Formula & Symmetry & Case & Method & Remark & Result & expt. \\
\hline
CoSb2F12 & P-1 & - & r²SCAN+U+rVV10 & - & E above hull 0.0 meV atom⁻¹; mass density 4.59 g/cm³; formation energy with SOC -2.451 eV per atom & - \\
rhombohedral CdGa4As4Se & R3m & electrons as charge carriers & r²SCAN + spin-orbit coupling & - & (PF/τ)_max (300 K, abs(S) ≥ 100 μV/K) 0.85 ×10¹⁰ W/(m K² s); (PF/τ)_max (600 K, abs(S) ≥ 100 μV/K) 2.4 ×10¹⁰ W/(m K² s) & - \\
orthorhombic HfGe & Pnma & - & optB88-vdW & - & ΔH_f -0.59 eV per atom & - \\
triclinic C26H6F4N4S4 & P-1 & - & r²SCAN+rVV10 & - & average volume per atom 12.1 Å3/atom & volume = 12.83 Å³/atom (298 K, diffraction) \\
amorphous tin aluminum indium oxide (Sn0.75Al0.17In0.08O1.875) & - & - & r²SCAN+rVV10 & a learned potential made the glass & specific heat capacity in the harmonic approximation at 500 K 0.476 kJ/(kg K); specific heat capacity in the harmonic approximation at 600 K 0.494 kJ/(kg K) & - \\
Nb/AlP(110) & - & - & r²SCAN with HSE06 band edges & this method failed a lab check: a barrier's change between two contacts on one III–V crystal; this method failed a lab check: a barrier's change between two nitrides or other such compounds on Si or Ge & φ_Bn 0.543 eV; φ_Bp 1.72 eV & - \\
tetragonal Li2Pd2H3 & P4/mmm & - & PBEsol & - & rigidity modulus 48 GPa; Young's modulus E 125 GPa & - \\
Mo9Se11 & P63/m & (11-20) surface & r2SCAN & - & work function 5.44 eV & - \\
triclinic C18H10CrO5 & P-1 & - & r²SCAN+rVV10 & - & average volume per atom 10.4 Å3/atom & - \\
orthorhombic Sr3TaAs3O & Pnma & - & r²SCAN+rVV10 & - & lattice thermal conductivity along the most conductive direction at 300 K (BTE, r2SCAN) 4.30 W/m·K & - \\
M-type LuTaO4 & C2/c & - & r2SCAN & - & ∂E_g/∂p -4.0 meV/GPa; calculated derivative of the band gap with respect to ln V 0.69 eV; calculated logarithmic volume derivative of the minimum direct bandgap 1.46 eV; bulk modulus B 172 GPa & - \\
hexagonal La3AgSiS7 & P63 & electrons as charge carriers & HSE06 + spin-orbit coupling & - & maximum PF/τ at 300 K 7.3 ×10¹⁰ W/(m K² s); maximum PF/τ at 600 K 13 ×10¹⁰ W/(m K² s); maximum PF/τ at 900 K 17 ×10¹⁰ W/(m K² s) & - \\
orthorhombic FeI2Br & Imm2 & - & r²SCAN+U+rVV10 & - & nearest-neighbour Fe–Br distance 2.31 angstrom; nearest-neighbour Fe–I distance 2.75 angstrom & - \\
cubic Ba2AgTaO6 & Fm-3m & - & r2SCAN & - & nearest-neighbour Ta–O distance 1.98 angstrom; nearest-neighbour Ag–O distance 2.17 angstrom; nearest-neighbour Ba–O distance 2.93 angstrom & - \\
cubic CuV2Se4 & Fd-3m & - & r2SCAN & - & free-carrier plasma energy without interband screening 1.46 eV; lowest plasmon excitation energy 19.41 eV; solar absorptivity of the opaque material 63 %; visible light transmittance of a 10 nm film 52 %; interband ε_2 averaged over 800–2500 nm 17 & - \\
SrYb2SbBr3 & P4/mmm & - & r²SCAN+rVV10 shifted to the HSE06 gap & - & calculated excess of the optical onset over the energy gap 0.00 eV; threshold energy for direct absorption of 10 per micrometer 1.77 eV; direct-transition absorption coefficient α(589 nm) 26 per μm; theoretical maximum power conversion efficiency of a 0.5 μm thick solar cell from direct absorption 28.7 % & - \\
LiPt2Al & I4/mmm & - & r2SCAN & - & interband contribution to ε_2 at 0.5 eV 12; interband contribution to ε_2 at 0.75 eV 18; interband contribution to ε_2 at 1 eV 21; interband contribution to ε_2 at 1.25 eV 23; interband contribution to ε_2 at 1.5 eV 22; interband contribution to ε_2 at 2 eV 16 & - \\
trigonal IrPt2Sb6 & P-31m & - & r2SCAN & - & mean Bader charge on iridium atoms -0.78 e; mean Bader charge on platinum atoms -0.95 e; mean Bader charge on antimony atoms 0.45 e & - \\
LaSb3O9 & P21/m & - & r2SCAN & - & ΔH_f -1.97 eV per atom & - \\
nevskite (BiSe) & P-3m1 & - & LDA & - & mass density 8.50 g/cm³; ΔE vs. competing phases 2 meV atom⁻¹; DOS(E_F) 0.06 per eV per atom & density = 8.4 g/cm³ (hexagonal) \\
tetragonal SmAg2Si2 & I4/mmm & - & r2SCAN & - & Sm 5d contribution to N(E_F) in states per eV per Sm atom 0.39; Ag 4d contribution to N(E_F) in states per eV per Ag atom 0.045; Si 3p contribution to N(E_F) in states per eV per Si atom 0.20 & - \\
orthorhombic ordered CaMgSi0.5Ge0.5 & Imma & - & SevenNet-0 (machine-learned potential) & - & shear modulus (VRH average) 18.68 GPa; Hill-averaged Young's modulus 49.86 GPa; highest Γ-point phonon frequency of the simulation cell 259.8 1/cm; E_mix (ref. CaMgGe and CaMgSi, both P4/nmm) 1.004 meV atom⁻¹; polycrystalline Poisson's ratio ν (Hill average) 0.334; longitudinal wave velocity of the polycrystalline aggregate 5.283 km s⁻¹ & - \\
monoclinic LiTl2TaS4 & C2 & - & r²SCAN+rVV10 shifted to the HSE06 gap & - & calculated excess of the optical onset over the energy gap 0.29 eV; threshold energy for direct absorption of 10 per micrometer 3.24 eV; direct-transition absorption coefficient α(589 nm) 0.00 per μm; theoretical maximum power conversion efficiency of a 0.5 μm thick solar cell from direct absorption 6.0 % & - \\
cubic La3Au3Sb4 & I-43d & positive charge carriers (holes) & r²SCAN + spin-orbit coupling & The undoped crystal's own electrons and holes change the coefficient by 10 μV/K or more up to 10¹⁸ per cm³ at 600 K and up to 10¹⁹ at 900 K, and the second set's often at heavier doping and lower temperature too. Those values, of which some even have their sign reversed, hang on the gap, and on giving electrons and holes the same relaxation time. r2SCAN usually makes a gap too narrow. HSE06 gives these bands a gap of 0.77 eV & 300 K Seebeck coefficient when doped to 1e+18 carriers per cubic centimeter 599 μV K⁻¹; 300 K Seebeck coefficient when doped to 1e+19 carriers per cubic centimeter 402 μV K⁻¹; 300 K Seebeck coefficient when doped to 1e+20 carriers per cubic centimeter 211 μV K⁻¹; 300 K Seebeck coefficient when doped to 1e+21 carriers per cubic centimeter 72 μV K⁻¹ & - \\